Task: estimate the GGA-PBEsol result for alpha-scandium (remark: without LO-TO splitting).
Answer: top zone-centre optical mode 235 cm-1
When it is measured, the highest zone-centre phonon is 230.5 cm⁻¹ (inelastic neutron scattering).